{"compound": "NiVP₂O₈", "space_group": "No. 11", "method": "r²SCAN+U", "elastic stiffness constant C44 [GPa]": 58.2, "elastic stiffness constant C55 [GPa]": 56.7, "elastic stiffness constant C66 [GPa]": 49.8, "elastic stiffness constant C15 [GPa]": 5.3, "elastic stiffness constant C25 [GPa]": -3.3, "elastic stiffness constant C35 [GPa]": 18.1}
{"compound": "CdKRb₂Cl₅", "space_group": "No. 71", "method": "r²SCAN+rVV10", "mean atomic volume [Å3/atom]": 32}
{"compound": "VSnCu₁₃As₂S₁₆", "space_group": "No. 9", "method": "DFT (r2SCAN)", "Sn-site Vzz [×10²¹ V/m²]": 0.82, "Sn quadrupolar asymmetry parameter ηQ": 0.64, "V-site Vzz [×10²¹ V/m²]": 0.20, "V quadrupolar asymmetry parameter ηQ": 0.28, "absolute value of the nuclear quadrupole coupling constant of vanadium [MHz]": 0.253, "highest pure quadrupole resonance frequency of vanadium [MHz]": 0.054}
{"compound": "Ag₂La₂O₂SeS", "space_group": "No. 99", "system": "electrons", "method": "r²SCAN+SOC", "Seebeck coefficient at 300 K and a carrier concentration of 1e+18 cm⁻³ [μV K⁻¹]": -357, "Seebeck coefficient at 300 K and a carrier concentration of 1e+19 cm⁻³ [μV K⁻¹]": -172, "Seebeck coefficient at 300 K and a carrier concentration of 1e+20 cm⁻³ [μV K⁻¹]": -52}
{"compound": "hexagonal GaPtMn", "space_group": "No. 194", "method": "optB86b-vdW", "cell parameter a [Å]": 4.321, "c lattice constant [Å]": 5.471, "expt.": "a = 4.328, c = 5.576 Å (diffraction)"}
{"compound": "PtLaSb", "space_group": "No. 156", "method": "r²SCAN+rVV10", "La-5d N(EF) per eV per La atom": 0.66, "La-4f N(EF) per eV per La atom": 0.049, "Pt-5d N(EF) per eV per Pt atom": 0.084, "Sb-5s N(EF) per eV per Sb atom": 0.008, "Sb-5p N(EF) per eV per Sb atom": 0.16}
{"compound": "La3PuO8", "space_group": "Cmcm", "method": "r²SCAN+U", "mean atomic volume [Å3/atom]": 15}
{"compound": "baddeleyite-type NbON", "space_group": "No. 14", "system": "niobium interstitial (Nbᵢ)", "method": "hybrid DFT (HSE06)", "remark": "further charges may be stable", "(5+/4+) thermodynamic transition level above the valence band edge [eV]": 1.02, "(5+/4+) thermodynamic transition level below the conduction band edge [eV]": 1.74, "(4+/3+) thermodynamic transition level above the valence band edge [eV]": 1.24, "(4+/3+) thermodynamic transition level below the conduction band edge [eV]": 1.52, "(3+/2+) thermodynamic transition level above the valence band edge [eV]": 1.85, "(3+/2+) thermodynamic transition level below the conduction band edge [eV]": 0.91}
{"compound": "LaCo5", "space_group": "Imma", "method": "DFT (r2SCAN)", "average La Bader charge [e]": 1.39, "average Co Bader charge [e]": -0.28}
{"compound": "SrCu4Si", "space_group": "Cmmm", "method": "DFT (r2SCAN)", "elastic stiffness constant C11 [GPa]": 140, "elastic stiffness constant C12 [GPa]": 51.8, "elastic stiffness constant C13 [GPa]": 71.5, "elastic stiffness constant C22 [GPa]": 165, "elastic stiffness constant C23 [GPa]": 73.8, "elastic stiffness constant C33 [GPa]": 181}
{"compound": "GaNi₂Ti₂", "space_group": "No. 127", "method": "DFT (r2SCAN)", "Ti-site Vzz [×10²¹ V/m²]": 3.48, "Ti quadrupolar asymmetry parameter ηQ": 0.62, "absolute value of the nuclear quadrupole coupling constant of titanium [MHz]": 20.8, "highest pure quadrupole resonance frequency of titanium [MHz]": 4.27, "Ni-site Vzz [×10²¹ V/m²]": 4.57, "Ni quadrupolar asymmetry parameter ηQ": 0.38}
{"compound": "RuSc₃Na₄O₈", "space_group": "No. 166", "method": "DFT (r2SCAN)", "energy above hull (E_hull) [meV/atom]": 27, "cohesive energy [eV atom⁻¹]": 5.49, "density ρ [g cm⁻³]": 4.16}
{"compound": "LaFe4Sb12", "space_group": "Im-3", "method": "rVV10", "Fe spin magnetic moment ms [Bohr magnetons]": 0.35}
{"compound": "Mg₂GeO₄", "space_group": "No. 74", "system": "self-trapped electron", "method": "DFT (r2SCAN)", "remark": "no self-trapped carrier was found", "polaron stabilization energy [eV]": 0.00}
{"compound": "SrBa₈Sb₆", "space_group": "No. 148", "system": "absolute temperature 300 K", "method": "r²SCAN+rVV10", "frequency below which phonons contribute 50% of κL in 100 nm grains [1/cm]": 31, "frequency below which phonons contribute 90% of κL in 100 nm grains [1/cm]": 93}
{"compound": "CoSr₃NaO₆", "space_group": "No. 167", "method": "r²SCAN+U", "E(VB) − E(VB−1) in the spin channel of the valence-band maximum [eV]": 0.00}
{"compound": "NiYBaS₃", "space_group": "No. 63", "method": "DFT (r2SCAN)", "formation energy [eV atom⁻¹]": -1.9}
{"compound": "Nb₅TaAsP₅", "space_group": "No. 44", "method": "DFT (PBEsol)", "formation energy [eV atom⁻¹]": -1.0}
{"compound": "Cr₂EuRbO₈", "space_group": "No. 12", "method": "DFT (r2SCAN)", "net magnetic moment μ [μB/atom]": 0.5}
{"compound": "Zn₄CaSi₃", "space_group": "No. 123", "method": "DFT (r2SCAN)", "absolute value of the nuclear quadrupole coupling constant of zinc [MHz]": 3.87, "highest pure quadrupole resonance frequency of zinc [MHz]": 1.05}
{"compound": "NiMg₃Ca", "space_group": "No. 65", "method": "DFT (r2SCAN)", "N(EF) [per eV per atom]": 0.57}
{"compound": "Cs₃TeO₄F", "space_group": "No. 215", "method": "r²SCAN+rVV10", "slope of Eg versus pressure [meV/GPa]": 10.4, "calculated volume deformation potential of the band gap aV [eV]": -0.28, "calculated logarithmic volume derivative of the minimum direct bandgap [eV]": -0.31, "K [GPa]": 27.0}
{"compound": "AgCaSeCl", "space_group": "No. 166", "method": "DFT-LDA", "remark": "doubtful: it relaxed to a cell whose proportions differ from the given one's by over 8%", "lowest q = 0 optical phonon frequency ν_opt (minus sign if imaginary) [1/cm]": 57.75}
{"compound": "BaCs₂GeCl₆", "space_group": "No. 8", "method": "DFT (r2SCAN)", "density ρ [g cm⁻³]": 3.34, "decomposition energy (negative if stable) [meV/atom]": 58, "cohesive energy [eV atom⁻¹]": 3.56}
{"compound": "Al₅CoRh₄", "space_group": "No. 123", "method": "hybrid DFT (HSE06)", "bulk modulus K [GPa]": 198}
{"compound": "BaLa2Ti3O10", "space_group": "Cmcm", "method": "DFT (r2SCAN)", "mean atomic volume [Å3/atom]": 13}
{"compound": "TaON", "space_group": "C2/m", "system": "F on O's site, site 4i at 0.14 0 0.51, in the growth that favours it most", "method": "r²SCAN with HSE06 band edges", "remark": "further charges may be stable", "defect formation enthalpy with the Fermi energy at midgap [eV]": -0.83}
{"compound": "PtMn₂Ge", "space_group": "No. 123", "method": "WC", "remark": "doubtful: the result may owe much to the strain of another method's geometry", "net magnetic moment μ [μB/atom]": 1.5}
{"compound": "Pt₂MnSc", "space_group": "No. 139", "system": "(100) surface, 4.1 Å thick film", "method": "TM", "electronic density of states near the Fermi level (within about 0.2 eV) [states/eV per atom]": 0.543, "spin polarization ratio near the Fermi energy [%]": -17.56, "largest on-site spin moment [Bohr magnetons]": 4.161}
{"compound": "Al₅GaP₆", "space_group": "No. 25", "system": "using the GaAl₅As₆ cell parameters", "method": "DFT (r2SCAN)", "avg. NN distance rNN [Å]": 2.456, "avg. NN distance at the P site (4 neighbors) [Å]": 2.457}
{"compound": "MgSiAs₁.₂₆₇P₀.₇₃₃", "space_group": "No. 122", "system": "random alloy", "method": "hybrid DFT (HSE06)", "calculated energy gap [eV]": 1.8}
{"compound": "HgAg₂CeCl₈", "space_group": "No. 10", "method": "r²SCAN+SOC", "valence-band spin splitting Δv [meV]": 0.00, "valence-band spin-splitting strength αv [eV Å]": 0.00, "spin-splitting energy ΔE (CB) [meV]": 0.00, "linear spin-splitting coefficient of the conduction band [eV Å]": 0.00}